[r²SCAN+rVV10] Sb4Sn3 (R-3m): shear modulus = 27.1 GPa, Young's modulus = 67.7 GPa, Poisson ratio = 0.25, density = 6.85 g/cm³, hydrostatic bulk modulus = 44.8 GPa, universal anisotropy index = 2.2
[r²SCAN] Bi2ClErO4 (P4/mmm): shear modulus = 42.8 GPa, Young's modulus = 109 GPa, Poisson ratio = 0.27, density = 8.61 g/cm³, hydrostatic bulk modulus = 71.0 GPa, universal anisotropy index = 1.9
[r²SCAN] CuIr6Ti5 (Immm): shear modulus = 97.0 GPa, Young's modulus = 257 GPa, Poisson ratio = 0.32, density = 13.8 g/cm³, hydrostatic bulk modulus = 241 GPa, universal anisotropy index = 0.27
[r²SCAN] Ca3Sn (P63/m): shear modulus = 19.0 GPa, Young's modulus = 45.9 GPa, Poisson ratio = 0.21, density = 3.13 g/cm³, hydrostatic bulk modulus = 24.9 GPa, universal anisotropy index = 0.59
[r²SCAN] CrMg6S8 (Fm-3m): shear modulus = 25.4 GPa, Young's modulus = 68.0 GPa, Poisson ratio = 0.34, density = 2.75 g/cm³, hydrostatic bulk modulus = 71.1 GPa, universal anisotropy index = 1.7
[r²SCAN] Ni3RhSi4 (P21/m): shear modulus = 87 GPa, Young's modulus = 226 GPa
[r²SCAN] erbium disilicide (Cmcm): shear modulus = 58.8 GPa, Young's modulus = 145 GPa, Poisson ratio = 0.23, density = 6.35 g/cm³, hydrostatic bulk modulus = 88.2 GPa, universal anisotropy index = 1.0; vs experimental value: ErSi2 (P6/mmm): density = 7.257 g/cm³ (X-ray)
[r²SCAN] Pr2Re3B6 (C2/c): shear modulus = 126 GPa, Young's modulus = 319 GPa, Poisson ratio = 0.26, density = 10.9 g/cm³, hydrostatic bulk modulus = 222 GPa, universal anisotropy index = 0.12
[r²SCAN] aluminum selenide (R-3c): shear modulus = 44.6 GPa, Young's modulus = 114 GPa
[r²SCAN] AuGa2PtSr (P4/nmm): shear modulus = 20.9 GPa, Young's modulus = 58.3 GPa, Poisson ratio = 0.40, density = 9.98 g/cm³, hydrostatic bulk modulus = 92.2 GPa, universal anisotropy index = 1.5
[r²SCAN] Mg4PdRh3 (I4/mmm): shear modulus = 62.4 GPa, Young's modulus = 160 GPa, Poisson ratio = 0.28, density = 7.13 g/cm³, hydrostatic bulk modulus = 123 GPa, universal anisotropy index = 0.27
[r²SCAN+rVV10] In2Se3 (I41md): shear modulus = 9.9 GPa, Young's modulus = 25.4 GPa, Poisson ratio = 0.28, density = 4.67 g/cm³, hydrostatic bulk modulus = 18.6 GPa, universal anisotropy index = 2.4; vs experimental value: In2Se3 (beta' (monoclinic, layered), C2/m): bulk modulus = 41.7 GPa (powder, synchrotron XRD in diamond anvil cell); In2Se3 (phase not stated): density = 5.7 g/cm³
[r²SCAN] Ge2LaPdRh (P4/nmm): shear modulus = 32.1 GPa, Young's modulus = 88.9 GPa, Poisson ratio = 0.38, density = 8.58 g/cm³, hydrostatic bulk modulus = 128 GPa, universal anisotropy index = 2.4
[r²SCAN] AgRhZn6 (Pmm2): shear modulus = 44.5 GPa, Young's modulus = 119 GPa, Poisson ratio = 0.34, density = 8.88 g/cm³, hydrostatic bulk modulus = 123 GPa, universal anisotropy index = 0.60
[r²SCAN+rVV10] La2Rh3Bi2 (Pmmn): shear modulus = 30 GPa, Young's modulus = 80 GPa
[r²SCAN] AuCdYb (Pnma): shear modulus = 25.5 GPa, Young's modulus = 68.3 GPa, Poisson ratio = 0.34, density = 11.7 g/cm³, hydrostatic bulk modulus = 70.2 GPa, universal anisotropy index = 0.96